Reported measurements

formula, source, unit cell volume
"C7H8CuIN2O2 (P-1, Z = 2, 296 K, diffraction)", lab-measured, "479.2 Å³, or 11.41 Å³ per atom"